Calculated properties

Calculations on Na6VBr6Cl2 (#225) with HSE yield a computed Eg of 4.27 eV.

Calculations on Ba3FeTiN4 (#129) with r²SCAN yield a computed Eg of 0.00 eV.

With optB88-vdW, we obtain for Rb2K2SeS (Pmn21) a computed Eg of 2.02 eV.

With r2SCAN+rVV10, we obtain for Sr2YZrAs4 (#10) a computed Eg of 0.00 eV.

With HSE, we obtain for YMgCuAs2 (P3m1) a computed Eg of 0.80 eV.

Calculations on Pd7Al3 (C2/m) (-1.6% biaxial strain in the (010) plane) with HSE yield a computed Eg of 0.00 eV.

With HSE, we obtain for Cs2NaGdP2 (Ibam) a computed Eg of 1.79 eV.

Calculations on K3Bi2TiTe6 (#12) with HSE yield a computed Eg of 1.58 eV.

Calculations on BiN2F5 (#71) with HSE yield a computed Eg of 4.42 eV.

With PBEsol0, we obtain for rock-salt BaTe (Fm-3m) a computed Eg of 2.84 eV.

With HSE, we obtain for KLiAl2Cl8 (#148) a computed Eg of 6.95 eV.

In experiments on Ba3V2O8 (R-3m), the optical gap is 3.57 eV (powder, diffuse reflectance edge). With HSE, we obtain for gurimite (barium orthovanadate) a computed Eg of 5.49 eV.

With r²SCAN, we obtain for Tl2P2S6 (#71) a computed Eg of 2.02 eV.

Calculations on BaB2Se4 (#9) with HSE yield a computed Eg of 2.92 eV.

With GGA-PBEsol, we obtain for Cd2Al2SiGeO8F2 (#5) ([010] axis strained by -2.4%, remaining dimensions unchanged) a computed Eg of 2.84 eV.

With HSE, we obtain for Ge2SiAs (#166) a computed Eg of 0.38 eV.

With r²SCAN, we obtain for Ga3O4 (#14) a computed Eg of 2.97 eV.

Calculations on Mo3IrCuAl3 (P3m1) with GGA-PBEsol yield a computed Eg of 0.00 eV.

Calculations on K2Al2SeS3 (#1) with PBE0 yield a computed Eg of 4.90 eV.

Calculations on K2NiS2 (Immm) with HSE yield a computed Eg of 2.59 eV.

With HSE, we obtain for Li2Sr2ZrS5 (#12) a computed Eg of 1.72 eV.

In experiments on ZnTe (F-43m), the band gap is 2.28 eV (zincblende, 300 K). With RS-DDH, we obtain for ZnTe (F-43m) a computed Eg of 2.13 eV.

Calculations on Hf3NiC (Cmcm) with HSEsol yield a computed Eg of 0.00 eV.

Measurements on In0.75Ga0.25As (alloy, F-43m) find a band gap of 0.57 eV (12 K, band-to-band photoluminescence peak). Calculations on In3GaAs4 (#139) with HSE yield a computed Eg of 0.00 eV.

Calculations on K3YPu2O9 (#5) with r2SCAN+U yield a computed Eg of 1.33 eV.

Calculations on Gd6RhCl10 (#2) with HSE yield a computed Eg of 0.54 eV.

Calculations on MnSn2Cl6 (#136) with HSE yield a computed Eg of 3.47 eV.

With HSE, we obtain for LaYO2Te (#107) a computed Eg of 2.25 eV.

With HSE, we obtain for the (100) surface of Fe2Pd8Au (C2/m) (13.2 Å film) a computed Eg of 0.00 eV.

Calculations on CaAl4Si2O11 (#9) with HSE yield a computed Eg of 7.36 eV.

With HSE, we obtain for CaLu2O4 (Pnma) a computed Eg of 5.35 eV.

Experiment gives Cu6GeWSe8 (hexagonal) a band gap of 1.59 eV (polycrystal). With r²SCAN, we obtain for Cu6GeWSe8 (#216) a computed Eg of 0.27 eV.